First-principles data

orthorhombic Bi2S3 was studied in optB86b-vdW, where its bulk modulus equals 38 GPa. In experiments on it, the bulk modulus is 36.6 GPa (pressure-volume equation of state). Within HSE06, C6N4Se2Cl2 (P4_2/m) is found to have a calculated band gap of 0.96 eV.